## SrAuBi in #186
PBE results
density ρ: 8.97 g/cm^3
energy relative to the most stable decomposition products: -72 meV per atom
energy of cohesion: 3.14 eV per atom
density of states at the Fermi level: 0.05 per eV per atom

## Be<sub>2</sub>TeS in #115
GW (G0W0@PBEsol) results
theoretical VBM–CBM gap: 2.40 eV

## Hf<sub>2</sub>OsTe<sub>2</sub> in #160
r2SCAN+rVV10 results
formation enthalpy: -0.37 eV per atom

## K<sub>2</sub>NiP in #187
r2SCAN results
density ρ: 2.47 g/cm^3
energy of cohesion: 2.79 eV per atom
density of states at the Fermi level: 0.32 per eV per atom

## AlB2-type ScB<sub>2</sub>
PBEsol results
average volume per atom: 9.9 Å^3/atom
lab value: volume 10.08 Å³/atom (diffraction)

## TiVH<sub>3</sub> in #129
r2SCAN results
energy relative to the most stable decomposition products: 14 meV per atom
density of states at the Fermi level: 0.28 per eV per atom

## LiFeP in #129
r2SCAN+rVV10 results
density ρ: 3.76 g/cm^3
energy relative to the most stable decomposition products: -12 meV per atom
energy of cohesion: 3.95 eV per atom
density of states at the Fermi level: 0.11 per eV per atom

## LaRu<sub>2</sub>Ga<sub>2</sub>B in #123
linear response in PBEsol results
λ<sub>ep</sub>: 0.15

## ZrTiO<sub>4</sub> in #119, (100)-oriented surface, slab thickness = 7.8 Å
PBEsol+U results
remark: doubtful: it includes the strain energy of another functional's geometry
specific surface energy: 0.78 J/m2

## CsScCl<sub>3</sub> in #194
r2SCAN results
average volume per atom: 29.0 Å^3/atom
lab value: volume 28.28 Å³/atom (diffraction)

## zincblende GaP in #216, biaxially strained by -1.6% in the (001) plane
HSE06@PBE results
theoretical VBM–CBM gap: 2.08 eV
lab value: unstrained GaP (cubic, F-43m): band gap 2.26 eV (300 K)

## WMo<sub>2</sub> in #69, uniaxial [001] strain of +2%
EAM (force field) results
strain energy: 6.706 meV per atom
longitudinal stress in uniaxial tension (+) or compression (−): 6.837 GPa

## Be<sub>3</sub>Zn<sub>3</sub>Se<sub>3</sub>TeS<sub>2</sub> in #157
HSE06@PBE results
theoretical VBM–CBM gap: 3.56 eV

## LiYAs<sub>2</sub> in #11, non-spin-polarized
r2SCAN results
theoretical VBM–CBM gap: 0.00 eV

## Ta<sub>2</sub>NbN<sub>3</sub> in #155
MACE-MPA-0 (machine-learned potential) results
lowest optical-branch frequency at the BZ center (negative for an imaginary mode): 150.2 cm^-1

## AgLu<sub>2</sub>CuSe<sub>4</sub> in #156
r2SCAN results
effective mass of electrons: 0.72 m_e

## Mo<sub>4</sub>ReC<sub>5</sub> in #187
LDA results
TDDFT absorption depth at 30.4 nm: 10.1 nm
TDDFT absorption depth at 58.4 nm: 5.1 nm
TDDFT reflectance at 30.4 nm: 1.57 %
TDDFT reflectance at 58.4 nm: 32.6 %

## BaCO<sub>3</sub> in #160, +4.5% strain along [0001], no Poisson relaxation
r2SCAN results
effective mass of electrons: 0.88 m_e

## C49 HfSi2 in Cmcm
PBE results
density ρ: 7.92 g/cm^3
energy relative to the most stable decomposition products: -20 meV per atom
energy of cohesion: 5.74 eV per atom
density of states at the Fermi level: 0.24 per eV per atom
lab value: density 8030 kg/m³ (C49)

## NaLa(SO4)2·H2O in P3121
HSE06 with spin-orbit coupling results
spin splitting at the bottom of the conduction band with the HSE06 hybrid functional: 0.000 meV
HSE06 band gap including spin-orbit coupling: 7.74 eV
valence-band-edge spin splitting calculated with HSE06: 4 meV
HSE06 conduction-band-edge Rashba constant: 0.00 eV Å
VBM k-linear spin-splitting strength (HSE06+SOC): 0.04 eV Å
difference between the minimum direct gap and the fundamental gap (HSE06+SOC): 0.00 eV

## V3C2 in Cmcm, species: Cu Si
r2SCAN results
negative of the reaction energy with solid Cu: 0 eV per Cu atom
weight gain in the first step of copper uptake: 0.0 %
energy released on reacting with solid Si: 1.24 eV per Si atom
weight gain in the first step of silicon uptake: 5.3 %

## K2MoAs2 in R-3, no spin
r2SCAN results
formation enthalpy: -0.28 eV per atom

## BaIrF in #166
r2SCAN+rVV10 results
remark: the magnetic order is undecided
net magnetization: 0.14 μ_B/atom

## HgBeBr<sub>4</sub> in #112
the Bethe-Salpeter equation (on r2SCAN's bands) results
BSE binding energy of the lowest singlet exciton: 0.325 eV
E(first bright exciton) − E(S<sub>1</sub>): 0.000 meV
polarization-maximized oscillator strength of the lowest bright excitonic transition: 2.3 per nm³
ΔE<sub>ST</sub>: 324.3 meV

## β-LiAl
optB86b-vdW results
bulk modulus: 48 GPa

## CsRbPd2F6 in P63/mmc
r2SCAN+rVV10 results
density ρ: 5.35 g/cm^3
energy relative to the most stable decomposition products: 56 meV per atom
energy of cohesion: 3.70 eV per atom

## SrNiAl<sub>2</sub>Si in #107
r2SCAN results
average volume per atom: 18.5 Å^3/atom

## Tc<sub>5</sub>Pt<sub>3</sub>B in #8
r2SCAN results
average volume per atom: 13.8 Å^3/atom

## KBO<sub>2</sub> in #155
HSE06 results
formation enthalpy: -2.27 eV per atom
lab value: KBO2 (R-3c): formation enthalpy -981.6 kJ/mol (298.15 K)

## CaCu<sub>2</sub> in #74
PBE results
theoretical VBM–CBM gap: 0.00 eV

## CoHfF<sub>6</sub> in #2, double counting: following, kelvin: 600
PBEsol+DMFT at 600 K, paramagnetic results
paramagnetic DFT+DMFT gap: 5.5 eV
maximum persistent local moment μ<sub>loc</sub> (one Cartesian component, paramagnetic DMFT): 2.9 μB
largest unscreened (instantaneous) local moment along one axis within DMFT: 2.94 μB

## GaAlSb<sub>2</sub> in #166
LDA results
formation enthalpy: 0.02 eV per atom